DFT results

Calculations on sodium yttrium sulfide (R-3m) (on the lattice of NaInS2) with PET-OMAD-S (machine-learned potential) (remark: without LO-TO splitting) yield an ω_max(Γ) of 292 cm^-1. In experiments on unstrained NaYS2 (R-3m), the highest zone-centre phonon is 279 cm⁻¹ (powder, Raman).
With r2SCAN+D4, we obtain for F6 Hg3 Si1 Te2 (P-3m1) a ΔH_f of -1.97 eV per atom.
Calculations on a sheet of beta-molybdenum(IV) telluride (1 layer) with PBE+D3(BJ) yield a cleavage energy of 0.58 J m-2.
With r2SCAN+rVV10, we obtain for B3 Nb1 S2 Ta2 (P3m1) a D_calc of 8.44 g/cm3, an E_coh of 7.01 eV per atom and a Fermi-level density of states of 0.16 per eV per atom.
Calculations on the C_B(-1,-2) C_B(-3,-3) C_N(-1,-2) C_N(-1,-3) defect in hBN under (−1, −1)% strain with r2SCAN Berry phase and orbital centroids yield a dipole moment difference between excited and ground states of 23.6 D.
With SevenNet-0 (machine-learned potential), we obtain for C2 V1 W1 (P-6m2) a lowest optical-branch frequency at the BZ center (negative for an imaginary mode) of 117.9 cm^-1.
Calculations on zinc-blende AlP (F-43m) with GGA-PBE yield an atomic volume of 20.9 A^3/atom.
With r2SCAN+rVV10, we obtain for Cu2TcBr6 (R-3) a D_calc of 5.18 g/cm3, an energy above the lowest-energy combination of other phases of -5 meV per atom and an E_coh of 3.12 eV per atom.
With r²SCAN, we obtain for C4 Ca3 Ir1 (Immm) an atomic volume of 14.5 A^3/atom.
With r2SCAN+rVV10, we obtain for ThTe (Pm-3m) a solar-weighted absorptance of a planar surface of 50 %, a plasmonic quality factor −ε_1/ε_2 at 633 nm of 0.00, an optical reflectance for 633 nm light of 42 %, a light transmittance τ_v of a layer of thickness 10 nm under daylight illumination of 45 % and a polarised reflectance contrast ΔR at 633 nm of 0 points.
Calculations on lithium metaplumbate (C2/c) with r²SCAN yield an electron effective mass m* of 0.38 m_0.
With r²SCAN, we obtain for SrCaAl4Se8 (P422) an atomic volume of 26.2 A^3/atom.
Calculations on Ge2 Lu1 Ni1 (Cmcm) with r²SCAN yield a solar-weighted absorptance of a planar surface of 44 %, a plasmonic quality factor −ε_1/ε_2 at 633 nm of 0.00, an optical reflectance for 633 nm light of 49 %, a light transmittance τ_v of a layer of thickness 10 nm under daylight illumination of 27 %, a polarised reflectance contrast ΔR at 633 nm of 14 points and an average interband ε_2 from 800 to 2500 nm of 30.9.
Calculations on Ag1 Au1 I6 Rb2 (P2_1) with HSE06 yield a calculated E_g of 0.96 eV.
Calculations on Ge2 S1 Te1 (R3m) (+0.5% biaxial strain in the (0001) plane) with rev-vdW-DF2 yield a unit cell dimension a of 4.024 Å, a unit cell dimension c of 20.42 Å, a D_calc of 5.305 g/cm3, a ⟨d_NN⟩ of 2.704 Å, a shortest Ge nearest-neighbour distance of 2.603 Å and a first-shell Ge bond distance (max.) of 2.997 Å.
With PET-OMat-S (machine-learned potential), we obtain for B1 Ga1 In1 P3 (P3m1) a lowest optical-branch frequency at the BZ center (negative for an imaginary mode) of 59.75 cm^-1, an average lattice thermal conductivity at 300 K of 7.190 W/mK, a phonon thermal conductivity κ_ph in the plane normal to c at 300 K of 6.961 W/mK, a κ_ph ∥ c at 300 K of 7.650 W/mK and a Tr(κ_L)/3 at 300 K with zero isotopic mass variance of 7.240 W/mK.